DFT results

hexagonal WC (P-6m2), at 5 GPa by GGA-PBEsol => room-temperature resistivity 10.5 μΩ cm [measured: WC (P-6m2) at ambient pressure: resistivity 19 μΩ cm]
Ru-Ni-Al compound RuNiAl<sub>2</sub> (P4/mmm, tetragonal), cell parameters taken from RuNiSi<sub>2</sub> by GGA-PBEsol => lowest q = 0 optical phonon frequency ν<sub>opt</sub> (minus sign if imaginary) 191.3 1/cm
Ge<sub>4</sub>Te<sub>2</sub>SeS (R3m, rhombohedral) by GGA-PBE => formation energy from the elements -0.14 eV per atom
Ba<sub>2</sub>RhO<sub>4</sub> (barium rhodium oxide) (I4/mmm, tetragonal), wavelength: 633, thickness: 200 by GGA-PBEsol => lowest principal plasma energy 0.44 eV, ratio of the second-largest to the largest principal plasma energy 1, energy width ΔE of the transparent range above the lowest plasmon resonance 0.00 eV, reflectance R at λ = 633 nm 22 %, −ε′/ε″ (633 nm) 0.00, CIE 1976 lightness (L*) 48
alpha-quartz silica, under uniaxial strain of +1% in the [0001] direction by PET-MAD-S 1.6 (machine-learned potential) => volume per atom 12.7 Å3/atom [measured: unstrained SiO2 (P3221): volume 12.55 Å³/atom (diffraction)]
Li<sub>3</sub>Mg<sub>2</sub>Fe<sub>2</sub>N<sub>4</sub> (lithium magnesium iron nitride) (C2, monoclinic) by r²SCAN+rVV10 => formation energy from the elements -0.50 eV per atom
Li<sub>2</sub>Th(CN<sub>2</sub>)<sub>3</sub> (R-3c, rhombohedral) by r²SCAN => volume per atom 13.1 Å3/atom
Ba2CdWO6 (I4/m) by r²SCAN => theoretical density 7.58 g/cc, E<sub>compound</sub> − E<sub>competing</sub> phases -32 meV/atom, cohesive energy 5.66 eV per atom
KAsH2 (P21/m) by r²SCAN+rVV10 => total magnetic moment per atom 0.00 Bohr magnetons per atom
Li<sub>2</sub>ZrN<sub>2</sub> (lithium zirconium nitride) (P-3m1, trigonal) by PET-OMat, on slabs that it relaxed and DFT didn't => area-weighted surface energy ⟨γ⟩ from the Wulff construction (MLIP-relaxed slabs, no DFT relaxation) 0.68 J m-2, fraction of the equilibrium crystal shape covered by its dominant {hkl} family, from slabs relaxed only with a machine-learning potential 53 %, flatness of the Wulff construction from ML-relaxed slabs without DFT relaxation 2.19, elongation of the equilibrium crystal habit, based on surface slabs optimised with a machine-learned potential alone 1, Wulff shape sphericity from slabs relaxed only with a machine-learned potential 0.76
Zr-In compound ZrIn (P4/mmm, tetragonal) by r²SCAN => volume per atom 21.9 Å3/atom
CuScS<sub>2</sub> (copper scandium sulfide) (P3m1, trigonal) by r²SCAN => theoretical density 3.96 g/cc, cohesive energy 4.95 eV per atom